KNaAgPS4 (I-4) | r2SCAN with spin–orbit coupling | r2SCAN gap with SOC 2.47 eV
La8Ge5Sn (I-4), As substituting for Ge (site 1 of 2), 1 in 10 | hybrid DFT (HSE06) | electronic density of states near the Fermi level (within about 0.4 eV) 0.461 states/eV per atom
SrCr10O15 (Cmce, #64) | r2SCAN+U | G-modulus 85.1 GPa | Young's modulus (Y) 219 GPa | Poisson's coefficient ν 0.29 | crystal density 5.16 g/cc | bulk modulus −V(∂P/∂V) 173 GPa | universal anisotropy index A^U 0.07
Tl3Er2TmS6 (C2/m) | r2SCAN+rVV10 (remark: 4f levels left out) | energy above the convex hull 0.0 meV atom⁻¹ | crystal density 7.23 g/cc | E_form (SOC) -1.705 eV atom⁻¹
La2Ga3 (Cmce, #64) | DFT (r2SCAN) | optical absorption per unit volume of a small spherical particle in water between 400 and 700 nm 14 μm²/μm³ | optical absorption per unit volume of a small spherical particle in water between 700 and 1350 nm 4.5 μm²/μm³
Ti6NS2 (C2/m, #12) | DFT (r2SCAN) | B0 166 GPa
ScNbNi6 (P63/mmc, #194) | DFT (r2SCAN) | G-modulus 96 GPa | Young's modulus (Y) 248 GPa
TmMoO4Cl (C2/m, #12) | DFT (r2SCAN) | elastic stiffness constant C46 7.6 GPa
Cs3Rb2OsO6 (C2/m, #12), Os-189 Moessbauer spectrometry | DFT (r2SCAN) | Os Mössbauer isomer shift with respect to the ¹⁸⁹Ir source -1.64 mm/s
C10H16CdN2O4S4 (P-1) | r2SCAN+rVV10 | nearest-neighbour H–C distance 1.09 Å | nearest-neighbour N–C distance 1.17 Å | nearest-neighbour O–S distance 1.45 Å | nearest-neighbour C–S distance 1.63 Å | nearest-neighbour N–Cd distance 2.23 Å
Sr2SnBi2 (P4/mbm, #127) | r2SCAN+rVV10 | reflectivity for light of wavelength 450 nm 43 % | reflectivity for light of wavelength 550 nm 46 % | reflectivity for light of wavelength 633 nm 44 % | reflectivity for light of wavelength 650 nm 43 %
Fe4Ni15Ir (P4/mmm, #123) | DFT (r2SCAN) | average QTAIM charge of Fe 0.52 e | average QTAIM charge of Ni -0.10 e | average QTAIM charge of Ir -0.54 e
Sc2CO (C2/c, #15) | DFT (r2SCAN) | formation energy from the elements -2.13 eV atom⁻¹
Y2Se2S (Immm, #71) | r2SCAN+rVV10 | energy above the convex hull 37 meV atom⁻¹ | cohesive energy 5.67 eV atom⁻¹ | crystal density 4.45 g/cc
PrBS3 (Pna21) | DFT (r2SCAN) | average on-site harmonic force constant for praseodymium 112 N/m | average on-site harmonic force constant for boron 296 N/m | average on-site harmonic force constant for sulfur 165 N/m
TaVO5 (Pnma) | DFT (r2SCAN) | number of 5d electrons per tantalum atom in filled states 2.2 | normalized first moment of the occupied Ta 5d projected density of states about the VBM -3.75 eV | number of 3d electrons per vanadium atom in filled states 2.9 | normalized first moment of the occupied V 3d projected density of states about the VBM -3.38 eV | number of 2p electrons per oxygen atom in filled states 4.8 | normalized first moment of the occupied O 2p projected density of states about the VBM -2.36 eV
YAu2Si2 (I4/mmm, #139) | DFT (PBEsol) | lowest Γ-point phonon frequency excluding acoustic modes (imaginary reported as negative) 53.98 1/cm
In7IrVO8 (F-43m, #216) | hybrid DFT (HSE06) | max abs(m) in V atomic spheres 0.75 μB
In2Te3 (I41md) | PET-OMat-S (machine-learned potential) | atomic volume 44.1 Å³ per atom [lab value: In2Te3 (F-43m): volume 35.18 Å³/atom (diffraction)]
RuAl(110) on AlF3(01−12) (rhombohedral trifluoride structure) | r2SCAN+rVV10 with HSE06 band edges | Ec − EF at the interface 2.01 eV
shirokshinite (KNaMg2Si4O10F2), -3% strain applied along the [100] axis | DFT (PBEsol) | lowest Γ-point phonon frequency excluding acoustic modes (imaginary reported as negative) 68.48 1/cm | average high-frequency dielectric constant 2.494 | orientationally averaged refractive index in the long-wavelength limit 1.579
Rb2Te3 (Pnma, #62), v_Rb, growth conditions giving the lowest defect formation energy | r2SCAN+rVV10 with HSE06 band edges (remark: further charges may be stable) | defect formation energy of the -1 charge state for EF at the valence band edge 1.27 eV
Ba2Zn3AlSn4 (P-4m2, #115) | DFT (r2SCAN) | density of states at the Fermi energy 0.19 per eV per atom
Ta3W (001) (Cmmm, #65), Ta termination above Ta and W | DFT (r2SCAN) | electron work function 4.97 eV
MgNbVO6 (P42nm, #102) | DFT (r2SCAN) | electric field gradient Vzz at Mg 0.26 ×10²¹ V/m² | asymmetry parameter of the electric field gradient at Mg 0.51 | absolute value of the nuclear quadrupole coupling constant of magnesium 1.27 MHz | highest ν_NQR(Mg) 0.366 MHz | electric field gradient Vzz at Nb -2.91 ×10²¹ V/m² | asymmetry parameter of the electric field gradient at Nb 0.39
SrPd2Au10 (Fmmm, #69) | DFT (r2SCAN) | intraband plasma frequency 4.79 eV | rms Fermi velocity ⟨v_F²⟩^(1/2) 7.46 ×10⁵ m/s | ρλ 17.0 ×10⁻¹⁶ Ω m² | minimum plasma frequency 4.15 eV | maximum Drude plasma frequency 5.17 eV | ρλ along the most favorable axis 15.1 ×10⁻¹⁶ Ω m²
Sr2Ir3O8 (C2/m, #12) | PBEsol+U (remark: without LO-TO splitting) | maximum zone-center phonon frequency (no LO-TO splitting) 641 1/cm
BaB5O7N (P21) | DFT (r2SCAN) | magnetization M 0.00 Bohr magnetons per atom
Sr3Lu4O9 (R3, #146), at a temperature of 300 K | DFT (r2SCAN) | 50% thermal conductivity accumulation frequency at 100 nm grain size 53 1/cm | 90% thermal conductivity accumulation frequency at 100 nm grain size 151 1/cm
InAlS2 (C2), (100) surface, 5.0 Å film | HSEsol | surface ionization energy 6.11 eV
Cu(111)/Y2O3(110) | r2SCAN+rVV10 with HSE06 band edges | Ec − EF at the interface 2.52 eV
Nb2Fe (Pmmm), double counting: fixed, bands: pbesol, kelvin: 600 | PBEsol+DMFT at 600 K with a fixed double counting | spectral weight on magnetic ions normalised to the total at the poorer edge of the DMFT energy gap, assigned 0 if there is no gap or a broad band sets it 0.00 %